DFT results

With r2SCAN meta-GGA, we obtain for a Zr3In contact on AlAs(110) an interfacial energy of 0.28 J m-2.
With HSE06 hybrid DFT, we obtain for LaPd2Al2 (space group P4/nmm, No. 129) a mean density of states in a window of roughly ±0.2 eV centred on E_F of 0.487 states/eV per atom.
Calculations on PdPtCu4 (space group Cmcm, No. 63) with r2SCAN meta-GGA yield a mean imaginary part of the interband dielectric function from 800 to 2500 nm of 36.
With r²SCAN+U, we obtain for Fe17O18 (space group P-1, No. 2) a maximum local magnetic moment of 3.91 μ_B, a saturation magnetization of 0.00 T and an energy of the lowest non-ferromagnetic order relative to the ferromagnetic state of -46 meV per magnetic atom.
With PBEsol + SOC, we obtain for NaCl-type scandium bismuthide a maximum phonon energy of 27 meV.
With PET-OMat-S (machine-learned potential), we obtain for B5As2Sb3 (space group Imm2, No. 44) (remark: without LO-TO splitting) a top zone-centre optical mode of 649 cm^-1.
Calculations on CuUF6 (space group P-1, No. 2) with HSE06 hybrid DFT yield a computed E_g^dir of 2.07 eV.
With r2SCAN meta-GGA, we obtain for Mg3Bi (space group Pm-3m, No. 221) an absorption cross section per unit volume of a small sphere in water from 400 to 700 nm of 13 μm²/μm³ and an absorption cross section per unit volume of a small sphere in water from 700 to 1350 nm of 4.0 μm²/μm³.
Calculations on CsMn2PdBr8 (space group P-1) with r²SCAN+U+rVV10 yield a size of the Mn NMR quadrupolar coupling C_Q of 18.4 MHz and a highest pure quadrupole resonance frequency of manganese of 5.20 MHz.
Calculations on LaCrTe3 (space group Pnma, No. 62) with r²SCAN+rVV10 yield a bulk/shear modulus ratio of 1.79, a v_l of 3.94 km/s, a sound velocity v_T (shear mode) of 2.23 km/s, an average speed of sound of 2.48 km/s, a Debye temperature of 244 K and a minimum lattice contribution to the thermal conductivity of 0.51 W/m-K.
With r²SCAN+rVV10, we obtain for C17H13NOS2 (space group P-1, No. 2) a V_zz(O) of -14.5 ×10²¹ V/m², a (V_xx − V_yy)/V_zz at the O site of 0.12, a size of the O NMR quadrupolar coupling C_Q of 8.95 MHz, a highest pure quadrupole resonance frequency of oxygen of 2.68 MHz, a V_zz(N) of -6.14 ×10²¹ V/m² and a (V_xx − V_yy)/V_zz at the N site of 0.16.
With HSE06 hybrid DFT, we obtain for K3Cu2NiF9 (space group P-3m1, No. 164) a largest sphere-integrated Ni moment magnitude of 1.74 μ_B and a largest sphere-integrated Cu moment magnitude of 0.85 μ_B.
Calculations on La5Cu2Ag (space group I4/mcm, No. 140) with r2SCAN meta-GGA yield a silver 4d occupation number per atom of 9.7 and an occupied Ag 4d band center relative to the Fermi level of -5.20 eV.
Calculations on Ga3AlN4 (space group Cm) with r2SCAN meta-GGA yield a static relative permittivity of 9.
With vdW-DF2, we obtain for RuIrGa2 (space group P4/mmm, No. 123) a mean density of states in a window of roughly ±0.2 eV centred on E_F of 0.362 states/eV per atom.
With r²SCAN+rVV10, we obtain for GeSbTe3 (10-17) (space group R-3, No. 148) (terminated by half a layer of Te over Te (out of SbTe), Ge, Sb (out of SbTe), Te, half a layer of Te and Te, from the bulk band edges) a surface ionization potential (IP) of 4.8 eV.
With r2SCAN meta-GGA, we obtain for BaB4O7 (space group Pmn21) an average QTAIM charge of Ba of 1.66 e, an average QTAIM charge of B of 2.44 e and an average QTAIM charge of O of -1.63 e.
Calculations on VNi12Sb3 (space group P4/mmm, No. 123) with r2SCAN meta-GGA yield a net magnetic moment μ of 0.1 μB/atom.
Calculations on Sn2C (space group I-4m2, No. 119) with HISS yield a frequency of the lowest Γ-point optical mode (negative values denote imaginary frequencies) of -67.40 cm^-1.
With r²SCAN+rVV10 with HSE06 band edges, we obtain for orthorhombic TlF(100) covered by triclinic HfZrO4(001) [baddeleyite (001)] a ΔE_v (HfZrO4 relative to TlF) of -1.09 eV and a ΔE_c (HfZrO4 relative to TlF) of 0.78 eV.
In experiments on GaAl2N3 (alloy, P63mc), the band gap is 4.87 eV (film, optical transmittance and reflectance). Calculations on GaAl2N3 (space group Imm2) (+2% biaxial strain in the (001) plane, other dimensions held) with HSE06 hybrid DFT yield a computed minimum direct band gap of 4.298 eV.
With HSE06 hybrid DFT, we obtain for MnSeS (space group C2/m) a computed E_g (one spin channel) of 1.35 eV.
Calculations on Ga2SnO4 (space group Ama2, No. 40) with r2SCAN meta-GGA yield a m*_DOS (electrons) of 1.3 m0, a CB effective density of states at 300 K of 3.8e+19 cm⁻³, a ΔE to next CB of 0.45 eV, a hole effective mass of 2.9 m0, a m_h* (DOS) of 8.5 m0 and a valence band effective density of states N_v at 300 K of 6.2e+20 cm⁻³.
Calculations on Ca4Zn2SbAsBi2 (space group Cm, No. 8) with PET-OMAD-S (machine-learned potential) yield a frequency of the lowest Γ-point optical mode (negative values denote imaginary frequencies) of 45.46 cm^-1.
With r2SCAN meta-GGA, we obtain for Er3Pd8Sb4 (space group Fm-3m) an average QTAIM charge of Er of 1.69 e, an average QTAIM charge of Pd of -0.55 e and an average QTAIM charge of Sb of -0.16 e.
Calculations on SrCa2VF8 (space group P2/m, No. 10) with r²SCAN + SOC yield a magnetic anisotropy constant K of 0.094 MJ/m³, a magnetocrystalline anisotropy (MCA) of 0.096 meV per magnetic atom, a μ₀H_a of 1.1 T, a magnetic hardness parameter κ of 1.61, an upper bound on (BH)_max of 9 kJ/m³ and a spin-only magnetisation of 0.21 T.
Calculations on W (space group Fd-3m) (+2.25% biaxial strain in the (001) plane) with HSE06 hybrid DFT yield a mean density of states in a window of roughly ±0.2 eV centred on E_F of 0.748 states/eV per atom.
With r2SCAN meta-GGA, we obtain for CrB-type yttrium monosilicide (110) (space group Cmcm, No. 63) (terminated by Y over Si) a WF of 2.5 eV.
Calculations on hole-type charge carriers in AuAlTe (space group C2/m, No. 12) with r²SCAN + SOC (remark: The undoped crystal's own electrons and holes change the coefficient by 10 μV/K or more up to 10²⁰ per cm³ at 300 K, up to 10²⁰ at 600 K and up to 10²⁰ at 900 K, and the second set's often at heavier doping and lower temperature too. Those values, of which some even have their sign reversed, hang on the overlap, and on giving electrons and holes the same relaxation time. r2SCAN can close a real gap. HSE06 gives these bands no gap) yield a thermopower at 900 K for a doping level of 1e+18 cm⁻³ of -13 uV/K, a thermopower at 900 K for a doping level of 1e+19 cm⁻³ of -12 uV/K, a thermopower at 900 K for a doping level of 1e+20 cm⁻³ of -2 uV/K and a thermopower at 900 K for a doping level of 1e+21 cm⁻³ of 47 uV/K.
Calculations on 2H-niobium ditelluride with r²SCAN+rVV10 yield an average QTAIM charge of Nb of 1.21 e and an average QTAIM charge of Te of -0.60 e.
With r²SCAN+rVV10, we obtain for K2CaCd2S4 (space group C2/m) a nearest-neighbour Cd–S distance of 2.45 Å, a nearest-neighbour Ca–S distance of 2.82 Å and a nearest-neighbour K–S distance of 3.27 Å.
With r²SCAN+rVV10, we obtain for tetragonal ZrO2(101)/tetragonal HfO2(101) a work of separation per unit area of 2.97 J m-2, a minimum interfacial distance of 2.07 Å and an interface dipole of -0.06 eV.